Experimental results

## Ni6MnO8 (Fm-3m, Z = 4)
Experimental results
volume of the conventional unit cell: 574.3 Å³, or 9.57 Å³ per atom

## C7H6N4S (P-1, Z = 2, 100 K, diffraction)
Experimental results
volume of the conventional unit cell: 400.8 Å³, or 11.13 Å³ per atom

## YbFe2O4 (R-3m, hexagonal axes, 21 atoms per cell, X-ray diffraction)
Experimental results
volume of the conventional unit cell: 259 Å³, or 12.33 Å³ per atom

## GdRh2 (MgCu2 type, Fd-3m, Z = 8)
Experimental results
volume of the conventional unit cell: 426.1 Å³, or 17.75 Å³ per atom